Calculated properties

MnP-type palladium monogermanide (#62); r2SCANh; heat of formation -0.46 eV atom⁻¹
Al4AsP3 (Amm2); r2SCAN+rVV10; heat of formation -0.69 eV atom⁻¹
lanthanum zinc silicide (La3Zn2Si3) (#63); r2SCAN; heat of formation -0.67 eV atom⁻¹
titanium silicide (Ti5Si4) (#92); r2SCAN; heat of formation -0.82 eV atom⁻¹ [experiment: formation enthalpy -683 kJ/mol (mass spectrometry)]
arsenic(V) sulfide (As2S5) (#43); HSE06; heat of formation -0.08 eV atom⁻¹ [experiment: As2S5 (amorphous): formation enthalpy -146 kJ/mol (298.15 K)]
Cu2CdTiS4 (I-42m); MS0 (remark: doubtful: it includes the strain energy of another functional's geometry); heat of formation -0.72 eV atom⁻¹
intermetallic YNb2Ru3 (#123); r2SCAN; heat of formation -0.35 eV atom⁻¹
strontium palladium silicide (Sr2Pd2Si) (#15); r2SCAN; heat of formation -0.70 eV atom⁻¹
intermetallic YRh2Bi2 (#59); r2SCAN; heat of formation -0.52 eV atom⁻¹
YScRhPd (F-43m); r2SCAN; heat of formation -0.89 eV atom⁻¹
Tl3AsO4 (P63); r2SCAN+rVV10; heat of formation -1.20 eV atom⁻¹
indium chromium iodide (InCrI6) (#5); r2SCAN+U+rVV10; heat of formation -0.58 eV atom⁻¹
actinium arsenide (AcAs) (#225); r2SCAN+rVV10; heat of formation -1.78 eV atom⁻¹
LaScGeN2O2 (#156); MS-PBEl; heat of formation -1.60 eV atom⁻¹
PbIn2Te4 (Cccm); r2SCAN+rVV10; heat of formation -0.42 eV atom⁻¹
barium indium phosphide (BaInP) (#62); PBEsol; heat of formation -0.80 eV atom⁻¹
intermetallic Ta4Co3 (#191); r2SCAN; heat of formation -0.10 eV atom⁻¹
iron diboride (FeB2) (#59); HSE06 (remark: doubtful: it includes the strain energy of another functional's geometry); heat of formation 0.19 eV atom⁻¹
barium gold zinc germanide (Ba2AuZn3Ge4) (#115); r2SCAN; heat of formation -0.44 eV atom⁻¹
Ti5Ta4Nb (C2/m); r2SCAN; heat of formation 0.07 eV atom⁻¹
hafnium titanium gallium nitride (HfTi3Ga2N2) (#156); optPBE-vdW (remark: doubtful: it includes the strain energy of another functional's geometry); heat of formation -1.22 eV atom⁻¹
barium neptunium nitride (BaNp2N4) (#227); r2SCAN; heat of formation -1.36 eV atom⁻¹
cesium rubidium barium bromide (CsRb2Ba2Br7) (#44); r2SCAN+rVV10; heat of formation -2.17 eV atom⁻¹
intermetallic Sr4HgTl3 (#139); r2SCAN; heat of formation -0.54 eV atom⁻¹
intermetallic Ta8Cu (#139); HSE06; heat of formation 0.04 eV atom⁻¹
cesium lutetium telluride (CsLuTe2) (#166); HSE06; heat of formation -1.54 eV atom⁻¹
C5H3Br2N (#62); r2SCAN+rVV10; heat of formation 0.07 eV atom⁻¹
thallium tin fluoride (TlSnF7) (#14); r2SCAN; heat of formation -2.39 eV atom⁻¹
copper titanium fluoride (Cu2TiF6) (#162); PET-MAD-S 1.6+D3(BJ) (machine-learned potential); heat of formation -2.53 eV atom⁻¹
CsSc(SeO3)2 (Pnma); PBE+D3; heat of formation -1.80 eV atom⁻¹
LiTlReBr6 (P-31c); r2SCAN+rVV10; heat of formation -0.81 eV atom⁻¹
intermetallic Sc6Fe2Ga (#71); r2SCAN; heat of formation -0.18 eV atom⁻¹